A Si dopant on a B site (Si_B) in tetragonal LiGeBO4 (I-4) was studied in hybrid DFT (HSE06), where its trap level E_t − E_v (+/-) equals 5.18 eV and its trap depth E_c − E_t (+/-) equals 1.60 eV. tetragonal La2AlCd (P4/mmm) (same cell size and shape as La2InCd) was studied in DFT (r2SCAN), where its lowest zone-center optical phonon frequency (negative if imaginary) equals 70.97 cm^-1. TaAs (P63/mmc) was studied in DFT (PBEsol) (remark: doubtful: the cell is unstable against strain in DFT), where its elastic stiffness c11 equals 168.5 GPa, its elastic stiffness c12 equals 191.1 GPa, its elastic stiffness c13 equals 30.09 GPa, its elastic stiffness c33 equals 382.2 GPa and its elastic stiffness c44 equals 6.56 GPa. Within DFT (r2SCAN), orthorhombic K2BaOsO5 (Immm) is found to have an electron effective mass along b of 0.69 m0, an electron effective mass along a of 1.8 m0 and an electron effective mass along c of 3.4 m0. Within AM05, triclinic NaAgI6 (P-1) (biaxial ε_∥ = +1.5%, (001) plane) (remark: doubtful: it relaxed to a cell whose proportions differ from the given one's by over 8%) is found to have an average electron effective mass of 0.87 m0. The (100) surface of half-Heusler NbCoSb (F-43m) (ending in NbSb over Co) was studied in DFT (r2SCAN), where its WF equals 4.05 eV. Within r2SCAN+U+rVV10, Tl3Fe2I8 (P1) is found to have a formation energy from the elements of -0.48 eV/atom. Within hybrid DFT (HSE06), a N dopant on a S site (N_S) in orthorhombic BaPdS2 (Cmcm) (remark: further charges may be stable) is found to have a trap level E_t − E_v (+/0) of 0.71 eV and a donor ionization energy (+/0) of 0.48 eV. CuZn3InS5 (P1) was studied in DFT (r2SCAN), where its most intense Raman peak equals 282 cm^-1, its area percentage of the strongest Raman peak equals 14, its absolute Raman scattering efficiency of the strongest line equals 600 ×10⁻⁹ per cm per sr, its spectrally integrated Raman efficiency (all bands) equals 4200 ×10⁻⁹ per cm per sr and its average ion-clamped dielectric constant equals 6.23. triclinic Na2Se2O7 (P-1) (absolute temperature 300 K) was studied in DFT (r2SCAN), where its grain-interior phonon thermal conductivity parallel to a at 100 nm grain size equals 0.76 W m-1 K-1 and its c-axis lattice thermal conductivity of a single 100 nm grain equals 0.91 W m-1 K-1. triclinic AuO(OH) (P-1) was studied in DFT (r2SCAN), where its electron effective mass m_e* at 9° to [111] equals 0.66 m0, its electron effective mass m_e* at 11° to [01−1] equals 1.3 m0 and its electron effective mass at 15° from the a axis equals 2.2 m0. In3Ga8Sn (R3m) was studied in DFT (r2SCAN), where its interband contribution to ε_2 at 0.5 eV equals 262, its interband contribution to ε_2 at 0.75 eV equals 155, its interband contribution to ε_2 at 1 eV equals 86, its interband contribution to ε_2 at 1.25 eV equals 50, its interband contribution to ε_2 at 1.5 eV equals 33 and its interband contribution to ε_2 at 2 eV equals 15. orthorhombic K2SbCl3F2 (P212121) was studied in DFT (r2SCAN), where its formation energy from the elements equals -2.16 eV/atom. trigonal MoSiGe (P3212) was studied in PBEsol+DMFT, where its largest lasting magnetic moment of any d shell in the paramagnetic regime equals 0.062 μ_B and its largest equal-time local magnetic moment of any d shell equals 1.699 μ_B. cubic Cs2LiMoF6 (Fm-3m) was studied in r2SCAN+U, where its zz component of the Cs electric-field-gradient tensor in its principal axis system equals 0.00 ×10²¹ V/m², its zz component of the Li electric-field-gradient tensor in its principal axis system equals 0.00 ×10²¹ V/m², its zz component of the Mo electric-field-gradient tensor in its principal axis system equals 0.00 ×10²¹ V/m², its zz component of the F electric-field-gradient tensor in its principal axis system equals 8.73 ×10²¹ V/m² and its (V_xx − V_yy)/V_zz at the F site equals 0.00. tetragonal Na2AgPSe4 (I-4) was studied in hybrid DFT (HSE06), where its calculated E_g equals 1.83 eV. Within DFT (r2SCAN), Gd5Y3O12 (I212121) is found to have a magnetization of 0.26 T. tetragonal Ba2AgGa3Ge4 (P-4m2) was studied in DFT (r2SCAN), where its average Bader volume per Ba atom equals 26.0 Å3, its average Bader volume per Ag atom equals 21.8 Å3, its average Bader volume per Ga atom equals 19.4 Å3 and its average Bader volume per Ge atom equals 24.2 Å3. cubic Si (111) covered by hexagonal ScAl3C3 (0001) was studied in r2SCAN+rVV10, where its shortest interatomic distance across the interface equals 2.00 Å. Within DFT (r2SCAN), monoclinic Sc3Ti2NbN6 (C2/m) is found to have a C44 of 192 GPa, a C55 of 191 GPa, a C66 of 182 GPa, a C15 of -20.3 GPa, a C25 of 19.5 GPa and a C35 of -0.1 GPa. Within hybrid DFT (HSE06), orthorhombic Np3PS2 (Immm) is found to have a calculated E_g of 0.00 eV. Heusler VCo2Al was studied in BLYP, where its density of states within about 0.2 eV of the Fermi energy equals 0.503 states/eV per atom, its avg. Fermi velocity v_F equals 2.398 10⁵ m/s, its spin polarization ratio near the Fermi energy equals 87.91 % and its largest local spin magnetic moment μ_spin equals 0.868 μ_B. Experimentally, VCo2Al (Fm-3m) has an ordered moment of 0.92 μB (for Co). monoclinic Ca5MgSe6 (Cm) was studied in DFT (PBEsol), where its volume per atom equals 32.9 Å³ per atom. F-43m BP(100) on P63mc CdSe(10-10) was studied in r2SCAN+rVV10 with HSE06 band edges, where its band offset VBM(BP) − VBM(CdSe) equals 0.865 eV and its band offset CBM(BP) − CBM(CdSe) equals 1.36 eV. rhombohedral Cs4BaSr3Sb3AsO12 (R3) was studied in DFT (r2SCAN), where its ρ_calc equals 4.46 g/cm³, its energy relative to competing phases equals 81 meV per atom and its cohesive energy per atom equals 4.36 eV/atom. Within DFT (r2SCAN), Co2VGa (Fm-3m) is found to have a bulk modulus B of 212 GPa. Within DFT (r2SCAN), Li2O (Fm-3m) (at 300 K) is found to have a lattice heat conductivity of 23 W m-1 K-1, a phonon thermal conductivity of the isotopically pure crystal of 23 W m-1 K-1, a polycrystalline lattice thermal conductivity (100 nm grain size) of 18 W m-1 K-1, a phonon thermal diffusivity D_ph of 6.3 mm²/s, an isochoric heat capacity Cv of 3.58 MJ/(m³ K) and an anharmonic phonon linewidth as a percentage of phonon frequency (weighted by heat capacity) of 2.0. zinc-blende ZnTe (110) with a cubic GeTe (110) overlayer was studied in r2SCAN+rVV10 with HSE06 band edges, where its band offset VBM(GeTe) − VBM(ZnTe) equals 0.60 eV and its band offset CBM(GeTe) − CBM(ZnTe) equals -1.15 eV. Within DFT (r2SCAN), orthorhombic AlCrS3 (Pnma) is found to have an E_hull of 0.0 meV per atom, a cohesive energy per atom of 4.35 eV/atom and a ρ_calc of 2.82 g/cm³. Within hybrid DFT (HSE06), a (100)-oriented film of SrMnRhGe2 (about 8 Å thick, with copper in place of the outermost manganese) is found to have a density of states within about 0.2 eV of the Fermi energy of 0.372 states/eV per atom, a spin polarization ratio near the Fermi energy of 9.47 % and a largest local spin magnetic moment μ_spin of 3.897 μ_B. Within r2SCAN+rVV10, monoclinic Ta2Sb5S12 (C2/m) is found to have a Ta-5d N(E_F) per eV per Ta atom of 0.49, a Sb-5s N(E_F) per eV per Sb atom of 0.010, a Sb-5p N(E_F) per eV per Sb atom of 0.25 and a S-3p N(E_F) per eV per S atom of 0.068. An Al dopant on a Ti site (Al_Ti) in orthorhombic TiSnO4 (Cmmm) was studied in r2SCAN, against HSE06's band edges, where its energy of the defect's acceptor level (E_VBM = 0) equals 0.69 eV and its trap depth of the deepest defect level, relative to the nearest band edge equals 0.69 eV.